First-principles data

Within r²SCAN, WRh2O6 (P42/mnm, No. 136) (remark: has imaginary modes; without LO-TO splitting) is found to have a highest-frequency Γ mode without LO–TO splitting of 826 cm-1.
Al2InScN4 (C2/m, No. 12) (at a pressure of 2 GPa) was studied in GGA-PBEsol (remark: without LO-TO splitting), where its highest-frequency Γ mode without LO–TO splitting equals 659 cm-1.
Within LDA+SOC, CdTi2 (I4/mmm, No. 139) (at the lattice parameters of Ti2Zn) (remark: without LO-TO splitting) is found to have a highest-frequency Γ mode without LO–TO splitting of 329 cm-1.
NiAs-type AlAs (P63/mmc, No. 194) was studied in r²SCAN (remark: without LO-TO splitting), where its highest-frequency Γ mode without LO–TO splitting equals 410 cm-1. Experimentally, AlAs (zinc blende, F-43m) has a highest zone-centre phonon of 363 cm⁻¹ (Raman).